Formula	Symmetry	Case	expt.	Theory	Remark	Result
ω-WB2	-	-	resistivity = 23.49 μΩ cm (polycrystal, 295 K, four-point probe)	PBEsol+SOC	-	resistivity at 300 K (a) 16 μΩ cm; resistivity at 300 K (c) 8.4 μΩ cm
LaAl2Ge2	P-3m1	neutral missing La atom, La-rich	-	DFT (r2SCAN)	-	formation energy 2.82 eV
LaYBi	I4/mmm	Zr on the La site, 1 in 10	-	DFT (r2SCAN)	-	substitution energy 0.80 eV
KGdZnTe3	Cmcm	-	-	r²SCAN+rVV10	-	largest spin moment within a sphere 7.02 μB; best other order less best altermagnet -0.9 meV per magnetic atom
Mg3In2Se6	R3	-	-	r²SCAN+rVV10	-	spontaneous polarisation 49.3 μC/cm²; switching barrier upper bound 44.0 meV/atom; polar well depth upper bound 37.7 meV/atom; ideal switching field upper bound 18.5 MV/cm; non-polar reference's energy above the crystal 37.7 meV/atom
CaRhRuO6	P-31c	-	-	r²SCAN shifted to the HSE06 gap	-	refractive index at 589 nm (across c) 1.83; refractive index at 589 nm (along c) 3.74
MoTlOF2	Imma	C2/m order	-	PBEsol+DMFT	-	calculated band gap 0.00 eV
CdSO4	Cmcm	-	-	DFT (r2SCAN)	-	static dielectric constant 9.8
BaAu3Si	R3m	-	-	DFT (r2SCAN)	-	electrons per atom (filled shells, Ba 5p) 6.0; band centre from the Fermi level (filled shells, Ba 5p) -14.14 eV; electrons per atom (filled shells, Au 5d) 9.7; band centre from the Fermi level (filled shells, Au 5d) -5.14 eV; electrons per atom (filled shells, Si 3p) 3.4; band centre from the Fermi level (filled shells, Si 3p) -4.16 eV
non-crystalline 95.8SiO2·4.2Na2O	-	-	-	r²SCAN+rVV10	a learned potential made the glass	density 2.211 g/cm³; Young's modulus 67.135 GPa; mean coordination of the cations 4.014; mean bond length 1.684 Å; formation energy -2.941 eV/atom
C7H11N3O5	P2_1	-	-	r²SCAN+rVV10	-	mean Bader charge (C) 0.91 e; mean Bader charge (H) 0.25 e; mean Bader charge (O) -1.20 e; mean Bader charge (N) -1.02 e
Ba10N5ICl4	R-3m	-	-	r²SCAN+rVV10	-	formation energy -1.59 eV per atom
film of ReZr on amorphous hafnium oxide	-	-	-	r²SCAN with HSE06 band edges	a learned potential made the glass; doubtful	hole barrier 4.321 eV
Sc3Au2In	P4/mmm	-	-	DFT (r2SCAN)	-	field gradient Vzz (In) -4.37 ×10²¹ V/m²; field gradient's asymmetry (In) 0.00; quadrupole coupling size (In) 81.6 MHz; highest NQR line (In) 13.6 MHz
platinum(001)/calcium oxide (001)	-	-	-	r²SCAN+rVV10 with HSE06 band edges	-	electron barrier 3.33 eV
rock-salt lithium iodide (100)/tetragonal Sr4As2O(001) stack	-	-	-	r²SCAN+rVV10 with HSE06 band edges	-	valence offset (film less substrate) -1.32 eV; conduction offset (film less substrate) 1.89 eV
K14Cd9Tl21	P-62m	-	-	DFT (r2SCAN)	-	states at the Fermi level per eV per atom of its element (Cd 4d) 0.006; states at the Fermi level per eV per atom of its element (Tl 6s) 0.011; states at the Fermi level per eV per atom of its element (Tl 6p) 0.26
Pd4Ag3	I4/mmm	-	-	DFT (r2SCAN)	-	states at the Fermi level per eV per atom of its element (Pd 4d) 0.77; states at the Fermi level per eV per atom of its element (Ag 4d) 0.052
non-crystalline In20Te80	-	-	-	r²SCAN+rVV10	a learned potential made the glass	harmonic heat capacity (100 K) 0.168 J/(g K); harmonic heat capacity (150 K) 0.184 J/(g K); harmonic heat capacity (200 K) 0.190 J/(g K); harmonic heat capacity (250 K) 0.194 J/(g K); harmonic heat capacity (300 K) 0.195 J/(g K); harmonic heat capacity (400 K) 0.197 J/(g K)
CsUO3Cl	P2_1/m	-	-	DFT (r2SCAN)	-	elastic constant (C46) 1.0 GPa
Al2TiCl8	P2_1/c	-	-	r²SCAN+U+rVV10	-	field gradient Vzz (Al) -1.69 ×10²¹ V/m²; field gradient's asymmetry (Al) 0.42; quadrupole coupling size (Al) 6.00 MHz; highest NQR line (Al) 1.74 MHz; field gradient Vzz (Ti) -5.74 ×10²¹ V/m²; field gradient's asymmetry (Ti) 0.45
Ca2NiGe	R3m	-	-	r²SCAN+rVV10	-	wavelength (dip in reflectance) 510 nm; reflectance (dip in reflectance) 35 %
KHg2SnBr8	P-1	-	-	r²SCAN+rVV10	-	electron mass (at 21° from [101]) 4.1 m_e; electron mass (at 23° from [1−1−1]) 16 m_e; electron mass (at 13° from [110]) 38 m_e
ordered Y3In0.25Ga1.75	I4/mcm	-	-	DFT (r2SCAN)	-	volume 25.6 Å³ per atom
Ba2Cd2O2SeTe	P3m1	-	-	SevenNet-0 (machine-learned potential)	-	volume 27.8 Å³ per atom
MgGeAs2	P2_12_12_1	-	-	r²SCAN+rVV10	-	volume 25.6 Å³ per atom
La2ScGaO6	P2_1/c	-	-	DFT (r2SCAN)	-	elastic constant (C44) 101 GPa; elastic constant (C55) 93.6 GPa; elastic constant (C66) 78.6 GPa; elastic constant (C15) 0.9 GPa; elastic constant (C25) 5.2 GPa; elastic constant (C35) -9.9 GPa
Sm3MnGaS7	P6_3	-	-	DFT (r2SCAN)	-	bulk over shear modulus 1.81; longitudinal sound speed 4.63 km/s; transverse sound speed 2.61 km/s; mean sound speed 2.90 km/s; Debye temperature 310 K; minimum lattice thermal conductivity 0.71 W/(m K)
TaNi2S3	P2_1/m	-	-	r²SCAN+rVV10	-	shear modulus 26.2 GPa; Young's modulus 66.8 GPa; Poisson ratio 0.28; density 6.40 g/cm³; hydrostatic bulk modulus 36.1 GPa; universal anisotropy index 6.1
C32H34	P-1	-	-	r²SCAN+rVV10	-	nearest neighbours (C–H) 1.08 Å; nearest neighbours (C–C) 1.39 Å
RbNa2NpO5	Immm	-	-	DFT (r2SCAN)	-	distance to the next valence band 0.17 eV
Ba2BN2F	Pnma	O on the N site, site 4c at 0.31 0.25 0.74, in the growth that favours it most	-	r²SCAN with HSE06 band edges	-	formation energy with Fermi level at valence band top (charge +1) -1.73 eV; formation energy with Fermi level at valence band top (charge -1) 4.42 eV